Computed values

compound; symmetry; method; result; measured
MnPd5Pt6; Immm; DFT-r2SCAN; "distance to the convex hull 16 meV atom⁻¹; cohesive energy Ec 5.00 eV/atom; DOS(EF) 1.44 per eV per atom; band-structure Sommerfeld coefficient γ_band 40.6 mJ/(mol K²); ρ 16.18 g/cm³; DFT+SOC formation energy -0.182 eV/atom"; -
K8PbTe6; I-42m; r²SCAN+rVV10; "distance to the convex hull 0.0 meV atom⁻¹; cohesive energy Ec 2.79 eV/atom; DOS(EF) 0.23 per eV per atom; band-structure Sommerfeld coefficient γ_band 8.1 mJ/(mol K²); ρ 3.88 g/cm³; DFT+SOC formation energy -1.076 eV/atom"; -
Pd8SiAs2; C2/m; DFT-r2SCAN; "distance to the convex hull 21 meV atom⁻¹; cohesive energy Ec 4.37 eV/atom; DOS(EF) 0.35 per eV per atom; band-structure Sommerfeld coefficient γ_band 9.1 mJ/(mol K²); ρ 10.33 g/cm³"; -
Ca2Ag3Al2; C2/m; DFT-r2SCAN; "distance to the convex hull 64 meV atom⁻¹; cohesive energy Ec 3.10 eV/atom; DOS(EF) 0.43 per eV per atom; band-structure Sommerfeld coefficient γ_band 7.14 mJ/(mol K²); ρ 4.93 g/cm³"; -
As2BiCa4; I-42d; r²SCAN+rVV10; "distance to the convex hull 57 meV atom⁻¹; cohesive energy Ec 3.71 eV/atom; DOS(EF) 0.68 per eV per atom; band-structure Sommerfeld coefficient γ_band 11.20 mJ/(mol K²); ρ 4.53 g/cm³; DFT+SOC formation energy -1.222 eV/atom"; -
Ag3PtSr4; Pmm2; DFT-r2SCAN; "distance to the convex hull 9 meV atom⁻¹; cohesive energy Ec 3.13 eV/atom; DOS(EF) 0.49 per eV per atom; band-structure Sommerfeld coefficient γ_band 9.36 mJ/(mol K²); ρ 5.99 g/cm³; DFT+SOC formation energy -0.430 eV/atom"; -
Ca2MgPt3Si4; P-4m2; DFT-r2SCAN; "distance to the convex hull 41 meV atom⁻¹; cohesive energy Ec 5.02 eV/atom; DOS(EF) 0.39 per eV per atom; band-structure Sommerfeld coefficient γ_band 9.2 mJ/(mol K²); ρ 7.43 g/cm³; DFT+SOC formation energy -0.859 eV/atom"; -
Ge3Se7Y10; C2/m; DFT-r2SCAN; "distance to the convex hull 0.0 meV atom⁻¹; cohesive energy Ec 5.37 eV/atom; DOS(EF) 0.32 per eV per atom; band-structure Sommerfeld coefficient γ_band 15.2 mJ/(mol K²); ρ 5.62 g/cm³"; -
Au2Ba2Zn15; R-3m; DFT-r2SCAN; "distance to the convex hull 101 meV atom⁻¹; cohesive energy Ec 1.94 eV/atom; DOS(EF) 0.40 per eV per atom; band-structure Sommerfeld coefficient γ_band 17.9 mJ/(mol K²); ρ 8.11 g/cm³; DFT+SOC formation energy -0.208 eV/atom"; -
Rh4Sb4Sr3; I-43m; DFT-r2SCAN; "distance to the convex hull 45 meV atom⁻¹; cohesive energy Ec 4.18 eV/atom; DOS(EF) 0.46 per eV per atom; band-structure Sommerfeld coefficient γ_band 12.0 mJ/(mol K²); ρ 7.20 g/cm³; DFT+SOC formation energy -0.786 eV/atom"; -
Ba2Ag4Sn3Ge; P-4m2; DFT-r2SCAN; "distance to the convex hull 57 meV atom⁻¹; cohesive energy Ec 3.28 eV/atom; DOS(EF) 0.45 per eV per atom; band-structure Sommerfeld coefficient γ_band 10.7 mJ/(mol K²); ρ 7.22 g/cm³; DFT+SOC formation energy -0.363 eV/atom"; -
NbV5Sb2; P-4m2; DFT-r2SCAN; "distance to the convex hull 35 meV atom⁻¹; cohesive energy Ec 4.62 eV/atom; DOS(EF) 0.40 per eV per atom; band-structure Sommerfeld coefficient γ_band 7.60 mJ/(mol K²); ρ 7.95 g/cm³; DFT+SOC formation energy -0.256 eV/atom"; -
HfNi5Si; P4/mmm; DFT-r2SCAN; "distance to the convex hull 85 meV atom⁻¹; cohesive energy Ec 5.34 eV/atom; DOS(EF) 0.24 per eV per atom; band-structure Sommerfeld coefficient γ_band 3.92 mJ/(mol K²); ρ 9.56 g/cm³; DFT+SOC formation energy -0.447 eV/atom"; -
Al2CuLa; Cmcm; DFT-r2SCAN; "distance to the convex hull 18 meV atom⁻¹; cohesive energy Ec 4.21 eV/atom; DOS(EF) 0.62 per eV per atom; band-structure Sommerfeld coefficient γ_band 5.88 mJ/(mol K²); ρ 5.06 g/cm³"; -
TaNbAuZn; Cmm2; DFT-r2SCAN; "distance to the convex hull 85 meV atom⁻¹; cohesive energy Ec 4.94 eV/atom; DOS(EF) 0.51 per eV per atom; band-structure Sommerfeld coefficient γ_band 4.84 mJ/(mol K²); ρ 13.26 g/cm³; DFT+SOC formation energy -0.125 eV/atom"; -
PdScSi; Pnma; DFT-r2SCAN; "distance to the convex hull 0.0 meV atom⁻¹; cohesive energy Ec 5.27 eV/atom; DOS(EF) 0.49 per eV per atom; band-structure Sommerfeld coefficient γ_band 3.48 mJ/(mol K²); ρ 6.01 g/cm³"; Sommerfeld coefficient 4.89 mJ/(mol K²) (from 1.9 to 6 K, from the heat capacity, on a polycrystal)